Measured properties

By experiment, one obtains for C4H10O3N14 (P-1, 62 atoms per cell, 236 K, diffraction) a unit-cell volume of 581.1 Å³.